At the LDA level, CO₂ (carbon dioxide) [P4₂/mnm] (external pressure of 1 GPa) shows a volume per atom of 10.9 Å³/atom. Measurements on CO2 (Pa-3) at ambient pressure find a volume of 14.82 Å³/atom (150 K, diffraction).
According to GGA-PBEsol, TiTaReAu [P4/nmm] has a volume per atom of 16.2 Å³/atom.
According to vdW-DF-cx, LiAlI4 [I-4] has a volume per atom of 37.9 Å³/atom.
At the GGA-PBEsol level, Sc₄IrNi₂Zn [R3̄m] shows a volume per atom of 16.2 Å³/atom.
At the r²SCAN+rVV10 level, CuAlSnSe₄ [I4̄] shows a volume per atom of 24.6 Å³/atom.
At the SCAN+rVV10 level, ZrGa₂Al [I4̄m2] shows a volume per atom of 17.0 Å³/atom.
At the r²SCAN+rVV10 level, NbMoSeTe₃ [P6̄m2] ([11̄00] axis strained uniaxially by -0.75%) shows a volume per atom of 25.0 Å³/atom.
At the r²SCAN level, Ca₅Pt₂Sn [I4/mcm] shows a volume per atom of 27.6 Å³/atom.
At the r²SCAN+rVV10 level, Sr3Ca2Sb3 [P63/mcm] shows a volume per atom of 33.6 Å³/atom.
According to r²SCAN, SrHg₃Ga [I4mm] ([100] axis strained uniaxially by +0.75%) has a volume per atom of 25.5 Å³/atom.
At the GGA-PBEsol level, In₂AlPBi₂ [I4̄m2] shows a volume per atom of 31.2 Å³/atom.
At the LDA level, ZrSiO₄ (zirconium(IV) silicate) [F4̄3m] shows a volume per atom of 22.8 Å³/atom. Experimentally, ZrSiO4 (I41/amd) has a volume of 10.90 Å³/atom (diffraction).
According to HSE, Mg₂SiS₄ [P3̄m1] ([112̄0] axis strained uniaxially by +1%) has a volume per atom of 20.0 Å³/atom.
According to r²SCAN, Y₂Ni₄AuGe₃ [P4̄m2] has a volume per atom of 16.2 Å³/atom.
At the r²SCAN level, CrPd₁₄Sn [P4/mmm] shows a volume per atom of 15.1 Å³/atom.
At the r²SCAN level, half-Heusler HfIrAs [F4̄3m] shows a volume per atom of 18.9 Å³/atom.